alpha-MoB2 (P6/mmm)
functional: PBEsol
a: 3.019 angstrom
c-axis lattice parameter: 3.275 angstrom
crystal density: 7.555 g/cm³
mean nearest-neighbour (NN) spacing: 1.959 angstrom
measured: a = 3.039, c = 3.055 Å (diffraction), density = 7.8 g/cm³ (hexagonal)

dibismuth triselenide (C2/m, monoclinic)
functional: HSE06+D3
net spin moment: 0.00 μB per atom

indium metal (Cmce, orthorhombic)
functional: PBE+D3
volume per atom: 29.8 Å³/atom
measured: In (I4/mmm): volume = 26.14 Å³/atom (diffraction)

rock-salt TiN (Fm-3m)
functional: WC
volume per atom: 9.4 Å³/atom
measured: volume = 9.49 Å³/atom (diffraction)

Zn₂LiNaSb₂ (I-42d, tetragonal)
functional: r²SCAN
average electron effective mass: 0.14 mₑ

AgTe₃ (Im-3m, cubic)
functional: optB86b-vdW
formation enthalpy: 0.00 eV/atom

PtRuTiSi₂ (I-4m2, tetragonal)
functional: r²SCAN
softest optical mode frequency at q = 0 (negative if unstable): 73.49 cm^-1

AcSbTe (I4/mmm)
functional: r²SCAN
solar absorption efficiency of a flat surface: 53 %
luminous transmittance in daylight (200 nm film): 5 %
second-largest principal plasma energy ħω_p as a fraction of the largest: 1

zinc-blende CdTe (F-43m), -1% uniaxial strain along [111]
functional: revTPSS
volume per atom: 35.1 Å³/atom
measured: unstrained CdTe (F-43m): volume = 34.01 Å³/atom (diffraction)

BeFe₂Mn₄Si₂ (Amm2, orthorhombic)
functional: PBE
crystal density: 6.54 g/cm³
formation energy with respect to competing phases: 138 meV atom⁻¹
cohesive energy (E_coh): 4.46 eV/atom
total density of states (TDOS) at E_F: 0.77 per eV per atom

zinc aluminum sulfide (I-4, tetragonal)
functional: PBE
crystal density: 2.75 g/cm³
formation energy with respect to competing phases: 10 meV atom⁻¹
cohesive energy (E_coh): 3.91 eV/atom
measured: ZnAl2S4 (wurtzite, P63mc): density = 2.65 g/cm³ (experimental density)

defect chalcopyrite cadmium gallium sulfide (I-4, tetragonal)
functional: HSE06@PBE
computed electronic band gap: 3.28 eV
measured: band gap = 3.44 eV

CrBiCa₂O₆ (Cmc2₁, orthorhombic)
functional: r²SCAN+U
computed electronic band gap: 0.73 eV

BV₂ (P-3m1, trigonal)
functional: PBE
softest optical mode frequency at q = 0 (negative if unstable): 232.1 cm^-1

LiReO3 (R3c)
functional: r²SCAN
spin polarisation of the current along its most favourable direction: 0.0 %
maximal altermagnetic spin-splitting energy: 0.00 eV
mean altermagnetic spin-splitting energy ⟨ΔE⟩: 0.000 eV
energy of the lowest non-altermagnetic order relative to the lowest altermagnetic order: -32.2 meV per magnetic atom

zinc-blende InP (F-43m)
functional: HSE06
computed E_g^dir: 1.304 eV
measured: band gap = 1.35 eV (cubic (-43m))